First-principles data

Task: estimate the r²SCAN+rVV10 result for RbScAu2Sb2 (space group P-3m1).
Answer: formation energy -0.66 eV per atom

Q: What does DFT (PBEsol) give for YRhTe (space group F-43m)?
A: The formation energy is -1.13 eV per atom.

Task: estimate the LAK result for Li₂In₂GeSe₆ (space group Cc).
Answer: formation energy -0.85 eV per atom

Q: What does r²SCAN+U give for Sr₂VO(PO₄)₂ (space group Cc)?
A: The formation energy is -3.00 eV per atom.

Q: What does DFT (r2SCAN) give for Ni₃Ga₂Ge (space group C2/m)?
A: The formation energy is -0.34 eV per atom.

Q: What does r²SCAN+rVV10 give for LiIn₂SnBr₅ (space group Cmc2₁)?
A: The formation energy is -0.97 eV per atom.

Q: What does DFT (r2SCAN) give for RhBe₁₆Sn₇Ge₈As₃₂ (space group P-4)?
A: The formation energy is -0.22 eV per atom.

Q: What does TM give for Hf2SiB6 (space group P6/mmm)?
A: The formation energy is -0.49 eV per atom.

Q: What does PET-OMat-S (machine-learned potential) give for CaIr2SiGe (space group I4mm)?
A: The formation energy is -0.79 eV per atom.

Task: estimate the r²SCAN+U result for Sr₂FeOsO₆ (space group Fm-3m).
Answer: formation energy -2.30 eV per atom

Task: estimate the PBE+D3 result for NaCl-type LaTe.
Answer: formation energy -1.60 eV per atom
In the lab, LaTe (Fm-3m) shows a formation enthalpy of -279.2 kJ/mol (298 K, Knudsen effusion mass spectrometry).

Q: What does r²SCAN+rVV10 give for Ca₃SnCl₈ (space group R-3m)?
A: The formation energy is -2.37 eV per atom.

Task: estimate the DFT (r2SCAN) result for Pd₂Au₂In₃ (space group Cmmm).
Answer: formation energy -0.35 eV per atom

Q: What does OFR2 give for RhPb (space group P6/mmm)?
A: The formation energy is -0.10 eV per atom.
When it is measured, the formation enthalpy is -33 kJ/mol (high-temperature direct synthesis calorimetry).

Q: What does DFT (r2SCAN) give for HfW₂C₂ (space group R-3m)?
A: The formation energy is -0.47 eV per atom.

Task: estimate the AM05 result for CaIr2As2 (space group I4/mmm).
Answer: formation energy -0.54 eV per atom